When Na$_{4}$H$_{3}$Cl [Pm-3m, no. 221] is calculated with PET-OMAD-S (machine-learned potential), the volume is 17 Å³/atom.

When matlockite PbFCl is calculated with DFT-LDA, the volume is 19 Å³/atom. Experimentally, it has a volume of 20.31 Å³/atom (diffraction).

When AgInTe2 [P-4m2] is calculated with HSE06 hybrid DFT, the volume is 34 Å³/atom. When AgInTe2 (I-42d) is measured, the volume is 33.02 Å³/atom (diffraction).

We ran r2SCAN+U on quadruple perovskite CaCu$_{3}$Mn$_{4}$O$_{12}$ and found that its volume is 9 Å³/atom. Experimentally, it has a volume of 9.49 Å³/atom (diffraction).

We ran r2SCAN meta-GGA on Zr$_{6}$IrPb$_{2}$ [P-62m, no. 189] and found that its volume is 23 Å³/atom.

We ran r2SCAN meta-GGA on Zn$_{2}$(HCO$_{2}$)$_{3}$(OH) [P1, no. 1] and found that its volume is 10 Å³/atom.

We ran r2SCAN+D4 on ordered GaP$_{0.5}$Sb$_{0.5}$ [P3m1, no. 156] and found that its volume is 24 Å³/atom.

We ran r2SCAN+D4 on P$_{3}$O$_{2}$F$_{11}$ [P1, no. 1] and found that its volume is 14 Å³/atom.

When Mo3WSe8 [Pmm2] (-1.5% biaxial strain in the (010) plane) is calculated with PBE+D3(BJ), the volume is 19 Å³/atom.

We ran optB86b-vdW on Pb$_{2}$HgBr$_{6}$ [R-3, no. 148] and found that its volume is 33 Å³/atom.

When CrGeO4 [Pmn21] is calculated with r2SCAN+U, the volume is 9 Å³/atom.

We ran r2SCAN meta-GGA on NaZn3BO5 [P1] and found that its volume is 11 Å³/atom.

We ran DFT-LDA on cubic Ca$_{3}$PCl$_{3}$ (biaxially strained by -3% in the (001) plane) and found that its volume is 23 Å³/atom. In the lab, unstrained Ca3PCl3 (Pm-3m) shows a volume of 26.22 Å³/atom (diffraction).

When NiAs-type VP is calculated with DFT-LDA, the volume is 13 Å³/atom. In the lab, it shows a volume of 13.62 Å³/atom (diffraction).

We ran HSE06 hybrid DFT on Pb$_{2}$BiNbO$_{6}$ [R3, no. 146] and found that its volume is 16 Å³/atom.

We ran r2SCAN+U on LiMn$_{2}$(PO$_{4}$)$_{2}$ [C2, no. 5] and found that its volume is 13 Å³/atom.